What is the ionization energy of zinc? It is 9.39 eV. Lithium's ionization energy is 5.39 eV. Iodine's ionization energy is 10.45 eV. The ionization energy of the copper atom is 7.73 eV.